{"compound": "Sm7Hg6Si2", "space_group": "P2/m", "method": "the Hubbard-I limit (on PBEsol, with multiplets scaled to measurement)", "4f electron-addition energy relative to the Fermi level [eV]": 0.59, "lanthanide valence in the Hubbard-I approximation": 3}